[r2SCAN] CuSn: relative formation volume ΔVf/V_elements = -4.72 %, energy of formation ΔEf = -10.00 kJ/mol, E_hull (compound itself excluded from the hull) = -3.2 kJ/mol
[r²SCAN+rVV10] CeSbS in P4/nmm: energy above the convex hull = 0.0 meV per atom, cohesive energy = 5.14 eV/atom, DOS at EF = 0.14 per eV per atom, γ_band = 0.96 mJ/(mol K²), density = 6.39 g/cm^3, formation enthalpy with spin-orbit coupling = -1.734 eV/atom
[r²SCAN, quasi-harmonic to first order, at constant pressure, with the electrons' part, if any] Hf3BN2 in Cmcm: Cp(300 K) from r2SCAN = 120.0 J/(mol K)
[r2SCAN] ScTiNi4Ga2 in P-6m2: energy above the convex hull = 36 meV per atom, cohesive energy = 4.67 eV/atom, DOS at EF = 0.73 per eV per atom, γ_band = 13.68 mJ/(mol K²), density = 7.11 g/cm^3
[r2SCAN] CaPd4Ge2 in P42/mnm: energy above the convex hull = 8 meV per atom, cohesive energy = 4.43 eV/atom, DOS at EF = 0.53 per eV per atom, γ_band = 8.75 mJ/(mol K²), density = 8.44 g/cm^3
[r2SCAN] TiTa2Al2 in P4/mbm: energy above the convex hull = 110 meV per atom, cohesive energy = 5.80 eV/atom, DOS at EF = 0.55 per eV per atom, γ_band = 6.50 mJ/(mol K²), density = 9.19 g/cm^3, formation enthalpy with spin-orbit coupling = -0.249 eV/atom
[r2SCAN] amorphous Mo–Cu–Zr (58 at.% Mo, 23 at.% Cu and 19 at.% Zr) (remark: a learned potential made the glass): electronic density of states at the Fermi energy = 0.77 per eV per atom, bare Sommerfeld coefficient = 2.2 ×10⁻⁴ k_B/K per atom
[r²SCAN+rVV10] 2H beta-GaSe: 300 K volume = 24.82 A^3/atom, mass density at 300 K = 4.97 g/cm^3, static-lattice bulk modulus = 27 GPa, bulk modulus at 0 K = 26 GPa, bulk modulus at 300 K = 24 GPa, constant-pressure heat capacity at 300 K = 47.2 J/(mol K); vs experiment: volume = 24.24 Å³/atom (diffraction), density = 5.03 g/cm³ (hexagonal), heat capacity = 48.5 J/(mol K) (298 K); GaSe (P-6m2): bulk modulus = 34 GPa (give or take 2, by compression)
[PBEsol+DMFT] Ta4CrFe3 in I4/mmm, ordered, space group I4/mmm, 50% unlike pairs: Sommerfeld constant = 38.880 mJ/(mol K²)
[r²SCAN, quasi-harmonic to first order, at constant pressure, with the electrons' part, if any] CaY2Al6 in I41/amd: Cp(300 K) from r2SCAN = 212.4 J/(mol K)
[r2SCAN] Co3Ga4 in R-3m: energy above the convex hull = 34 meV per atom, cohesive energy = 3.81 eV/atom, DOS at EF = 0.62 per eV per atom, γ_band = 10.29 mJ/(mol K²), density = 8.41 g/cm^3
[r2SCAN] RbBaPO4 in Pnma: constant-volume heat capacity at 50 K = 39.9 J/(mol K), constant-volume heat capacity at 100 K = 77.0 J/(mol K), constant-volume heat capacity at 200 K = 109.2 J/(mol K), constant-volume heat capacity at 298 K = 128.8 J/(mol K), constant-volume heat capacity at 600 K = 156.8 J/(mol K), constant-volume heat capacity at 1000 K = 167.3 J/(mol K)
[PBEsol+DMFT] Rh3Co4Ni in Pm: Sommerfeld constant = 81.28 mJ/(mol K²)
[PBEsol+DMFT] Fe3Cu in P63/mmc: Sommerfeld constant = 122.84 mJ/(mol K²)
[r²SCAN, harmonic] BaPbScTaO6 in R3m: upper bound over lower bound of the lowest forbidden phonon frequency range (DFT-r2SCAN, 1 if there is none) = 1.04, E_ZPE (r2SCAN) = 54.7 meV per atom, phonon entropy at 298 K calculated with r2SCAN = 254 J/(mol K)
[r2SCAN] ordered Hf0.75Zr0.25 in P63/mmc: energy above the convex hull = 17 meV per atom, cohesive energy = 6.19 eV/atom, DOS at EF = 0.63 per eV per atom, γ_band = 1.49 mJ/(mol K²), density = 11.49 g/cm^3, formation enthalpy with spin-orbit coupling = 0.005 eV/atom
[r²SCAN+U] CsCrPuO6 in Imma: energy above the convex hull = 219 meV per atom, DOS at EF = 0.07 per eV per atom, γ_band = 1.62 mJ/(mol K²), density = 6.29 g/cm^3, DOS at EF with SOC = 0.08 per eV per atom
[PBEsol+DMFT] SrRhGa in P4/nmm, (001) plane strained biaxially by +1.5%: Sommerfeld constant = 1.866 mJ/(mol K²)
[PBEsol+DMFT] TiZnBi in I4/mmm, shear strain of +5.4% between the [110] and [001] directions: Sommerfeld constant = 7.575 mJ/(mol K²)
[r²SCAN+rVV10] cubic CsHgCl3: energy above the convex hull = 7 meV per atom, cohesive energy = 2.59 eV/atom, DOS at EF = 0.04 per eV per atom, γ_band = 0.45 mJ/(mol K²), density = 4.96 g/cm^3, formation enthalpy with spin-orbit coupling = -1.489 eV/atom
[r2SCAN] CuAg2Zn6 in C2/c: energy above the convex hull = 68 meV per atom, cohesive energy = 2.05 eV/atom, DOS at EF = 0.21 per eV per atom, γ_band = 4.32 mJ/(mol K²), density = 8.31 g/cm^3
[PBEsol+DMFT] CoAu5In2 in Pm: Sommerfeld constant = 33.104 mJ/(mol K²)
[r2SCAN] Tm4Ni2InGe4 in C2/m: energy above the convex hull = 0.0 meV per atom, DOS at EF = 0.28 per eV per atom, γ_band = 7.2 mJ/(mol K²), density = 9.54 g/cm^3
[r2SCAN] Tl2Ba2AgO6 in C2/m: energy above the convex hull = 55 meV per atom, cohesive energy = 4.01 eV/atom, DOS at EF = 0.13 per eV per atom, γ_band = 3.4 mJ/(mol K²), density = 7.69 g/cm^3, formation enthalpy with spin-orbit coupling = -1.443 eV/atom